Simulation summary

Within DFT-HSE06, CaZrO3 (space group Cmcm) is found to have a calculated band gap of 5.23 eV.
TeO3 (space group R-3c) (-3% biaxial strain in the (0001) plane) was studied in DFT-r2SCAN (remark: doubtful: two programs disagree under PBEsol), where its calculated band gap equals 2.00 eV. Experiment gives unstrained TeO3 (R-3c) an optical gap of 3.1 eV (at an unstated temperature, by diffuse reflectance).
Within DFT-HSE06, orthorhombic TaHo3O7 (space group No. 20) (remark: 4f levels left out) is found to have a calculated band gap of 5.11 eV.
orthorhombic Cd3CuO4 (space group No. 51) was studied in r2SCAN+U, where its calculated band gap equals 0.43 eV.
Within GW (G0W0@HSE06), triclinic K8Pb2O9 (space group No. 1) is found to have a calculated band gap of 4.26 eV.
high-temperature BaSiO3 was studied in DFT-HSE06, where its calculated band gap equals 6.38 eV.
Within QSGW, tolovkite (IrSbS) is found to have a calculated band gap of 2.15 eV.
Within DFT-r2SCAN, sodalite-type Al3Li4Si3O12Cl is found to have a calculated band gap of 6.04 eV.
monoclinic Tl2SeHI (space group No. 11) was studied in DFT-HSE06, where its calculated band gap equals 2.12 eV.
trigonal Os3TiSc2Bi3K2O18 (space group No. 143) was studied in DFT-HSE06, where its calculated band gap equals 1.44 eV.
Within r2SCAN+rVV10, K2SrZrSe4 (space group P2/m) is found to have a calculated band gap of 1.09 eV.
Be3SiPS2Cl3 (space group Fmm2) was studied in DFT-HSE06, where its calculated band gap equals 4.07 eV.
Within vdW-DF-cx, BaSe3 (space group P-421m) is found to have a calculated band gap of 0.97 eV. When it is measured, the band gap is 1.6 eV (powder, optical absorption edge).
Within DFT-HSE06, CoAuO2 (space group P63/mmc) is found to have a calculated band gap of 1.47 eV.
NH4NiPO4·6H2O (space group Pmn21) was studied in DFT-HSE06, where its calculated band gap equals 6.19 eV.
Within DFT-HSE06, a (010) slab of orthorhombic PdMn2Sc3Ge3 (space group No. 38) (film thickness 22.5 Å) (remark: not the ground state) is found to have a calculated band gap of 0.00 eV.
Within HLE17, α-WCl6 (at 4.5 gigapascals) is found to have a calculated band gap of 1.56 eV.
Within r2SCANh, monoclinic ordered CuCNTe0.25Se0.25S0.5 (space group No. 8) is found to have a calculated band gap of 2.76 eV.
tetragonal PbSr4Se5 (space group No. 139) was studied in DFT-HSE06, where its calculated band gap equals 1.82 eV.
Ba3Sr3P3ICl2 (space group Cm) was studied in DFT-HSE06, where its calculated band gap equals 2.17 eV.
Within DFT-HSE06, orthorhombic GaBr2 (space group No. 52) is found to have a calculated band gap of 3.71 eV.
tetragonal ZnPt3V2 (space group No. 123) was studied in AM05, where its calculated band gap equals 0.00 eV.
C22H18Br4O4 (space group C2/m) was studied in DFT-HSE06, where its calculated band gap equals 0.72 eV.
rhombohedral BaTlF5 (space group No. 148) was studied in DFT-HSE06, where its calculated band gap equals 4.30 eV.
monoclinic TlMgCsTe2 (space group No. 12) was studied in HSEsol, where its calculated band gap equals 1.92 eV.
TiWO5 (space group Pmc21) (-0.75% uniaxial strain along [100]) was studied in vdW-DF2, where its calculated band gap equals 0.76 eV.
t-VLaO4 (+3% [001] uniaxial strain, lateral dimensions fixed) was studied in SCAN0, where its calculated band gap equals 5.46 eV. As measured, unstrained VLaO4 (monoclinic monazite, P21/c) has a band gap of 3.4 eV (powder, 300 K, diffuse reflectance).
Within DFT-HSE06, orthorhombic Ni2La3RaO8 (space group No. 38) is found to have a calculated band gap of 1.36 eV.
Within r2SCAN+rVV10, monoclinic C10H10Cl4N4Zn (space group No. 15) is found to have a calculated band gap of 3.82 eV.
tetragonal Bi3Cd4Cs (space group No. 123) (keeping the RbCd4Bi3 lattice) was studied in DFT-HSE06, where its calculated band gap equals 0.00 eV.
defect chalcopyrite Ga2HgS4 was studied in r2SCAN0, where its calculated band gap equals 3.63 eV. In the lab, it shows a band gap of 2.84 eV.
ferroelectric TaLiO3 (space group No. 161) was studied in an optimally tuned hybrid with spin-orbit coupling, where its calculated band gap equals 5.88 eV. When it is measured, the band gap is 4.7 eV.